Simulation summary

According to DFT-r2SCAN, ScSnH (P6̄m2, no. 187) has a 3d-projected local density of states at the Fermi level per eV per scandium atom of 0.33, a 5s-projected local density of states at the Fermi level per eV per tin atom of 0.019, a 5p-projected local density of states at the Fermi level per eV per tin atom of 0.27 and a 1s-projected local density of states at the Fermi level per eV per hydrogen atom of 0.006.
At the DSH level, RbCaH2F (P4/mmm) (+1.6% uniaxial strain along [100]) shows a theoretical electronic band gap of 6.18 eV.
At the r2SCAN+rVV10 with HSE06 band edges level, a TiO₂(110) [P4₂/mnm]/BaZnF₄(010) stack shows a valence-band offset (TiO₂ minus BaZnF₄) of 1.68 eV and a conduction-band offset (TiO₂ minus BaZnF₄) of -2.11 eV.
According to DFT-r2SCAN, NiAu3 (P4/mmm) has an E_f of 0.06 eV/atom.
According to RPA@r2SCAN, Ag₂InSn (P2₁/m, no. 11) (remark: doubtful: it includes the strain energy of another functional's geometry) has an E_f of 0.06 eV/atom.
At the HSE06 with spin–orbit coupling level, n-type carriers in cubic ThP₂O₇ shows a thermopower S with 1e+18 carriers/cm³ at 300 K of -407 μV/K, a thermopower S with 1e+19 carriers/cm³ at 300 K of -217 μV/K and a thermopower S with 1e+20 carriers/cm³ at 300 K of -68 μV/K.
According to DFT-r2SCAN, YbCr2Al20 (Fd-3m) has a volume per atom of 16.0 Å^3/atom. When YbCr2Al20 (Fd-3m) is measured, the volume is 16.48 Å³/atom (293 K, diffraction).
According to r2SCAN with HSE06 band edges, a F atom occupying a Se lattice site in AgAl₃As₂Se₂ (P4̄m2, no. 115) has a (−1/+1) thermodynamic transition level above the valence band edge of 0.91 eV and a (−1/+1) thermodynamic transition level below the conduction band edge of 1.16 eV.
At the dielectric-dependent PBE0 level, the Si₃Ge/a-La₀.₈Zr₀.₂O₁.₆ interface (remark: a learned potential made the glass; this method failed its lab check) shows a theoretical electronic band gap of the insulating layer of 5.475 eV.
At the r2SCAN+rVV10 level, Ba₇LaRh₃ (R3m, no. 160) shows an interstitial electron count per f.u. of 0.36.
According to DFT-r2SCAN, Ca2MgPd4Sn3 (P-4m2) has an average Bader volume of Ca of 15.2 Å³, an average Bader volume of Mg of 7.0 Å³, an average Bader volume of Pd of 26.6 Å³ and an average Bader volume of Sn of 25.2 Å³.
At the rev-vdW-DF2 level, BiSnPS₆ (R3, no. 146) shows an E_f of -0.26 eV/atom.
At the DFT-r2SCAN level, La₂CoNi₃Ge₄ (P4̄m2, no. 115) shows a number of electrons in occupied 5d states per La atom of 2.3, a DOS-weighted average of E − E_F over occupied La 5d states of -2.81 eV, a number of electrons in occupied 4f states per La atom of 0.2, a DOS-weighted average of E − E_F over occupied La 4f states of -1.80 eV, a number of electrons in occupied 3d states per Co atom of 7.8 and a DOS-weighted average of E − E_F over occupied Co 3d states of -2.13 eV.
According to DFT-r2SCAN, alpha-GeSe has a volume per atom of 24.8 Å^3/atom. In experiments on it, the volume is 22.91 Å³/atom (diffraction).
According to PBEsol with spin–orbit coupling, HfTa₂ (P6₃/mmc, no. 194) has a resistivity ρ_a at T = 300 K of 88 micro-ohm cm and a c-axis resistivity at 300 K of 150 micro-ohm cm.
According to HSE06 with spin–orbit coupling, positive charge carriers (holes) in CaGa₂Se₂S₂ (Cccm, no. 66) has a thermopower S with 1e+18 carriers/cm³ at 600 K of 622 μV/K, a thermopower S with 1e+19 carriers/cm³ at 600 K of 425 μV/K, a thermopower S with 1e+20 carriers/cm³ at 600 K of 233 μV/K and a thermopower S with 1e+21 carriers/cm³ at 600 K of 81 μV/K.